DFT results

Calculations on Rh6CuNiAl4 (space group I4/mmm) (-1.5% biaxial strain in the (100) plane) with r2SCAN yield a cell parameter along the c axis of 17.44 Å, a crystallographic density Dx of 9.200 g/cm3, a mean nearest-neighbor separation of 2.511 Å, a minimum first-shell coordination distance d_min of Cu of 2.529 Å, a first-shell Cu bond distance (max.) of 2.962 Å and a relative change in the (100) interplanar spacing of 1.111 %.
Calculations on Ni12AlP3 (space group P4/mmm) (+0.8% biaxial strain in the (100) plane) with r2SCAN yield a cell parameter along the c axis of 14.00 Å, a crystallographic density Dx of 8.113 g/cm3, a mean nearest-neighbor separation of 2.407 Å, a minimum first-shell coordination distance d_min of Ni of 2.353 Å, a first-shell Ni bond distance (max.) of 2.547 Å and a relative change in the (100) interplanar spacing of -0.875 %.
Calculations on HfZr4Zn (space group P4/mmm) (+0.75% biaxial strain in the (100) plane) with r2SCAN yield a cell parameter along the c axis of 12.60 Å, a crystallographic density Dx of 7.733 g/cm3, a mean nearest-neighbor separation of 3.051 Å, a minimum first-shell coordination distance d_min of Zn of 2.917 Å, a first-shell Zn bond distance (max.) of 3.245 Å and a relative change in the (100) interplanar spacing of -0.731 %.
Calculations on ZnN2F2 (space group C2/m) (at 0.5 GPa) with rVV10 (remark: doubtful) yield a cell parameter along the c axis of 7.706 Å.
With HSE06, we obtain for ZnPbF6 (space group R-3) (+2% uniaxial strain along [1-100]) a cell parameter along the c axis of 14.09 Å, a crystallographic density Dx of 5.211 g/cm3, a mean nearest-neighbor separation of 2.035 Å, a minimum first-shell coordination distance d_min of Pb of 2.063 Å, a first-shell Pb bond distance (max.) of 2.065 Å and a strain averaged over the two transverse directions of -0.070 %. In experiments on unstrained ZnPbF6 (R-3), a = 5.21, c = 14.15 Å (diffraction).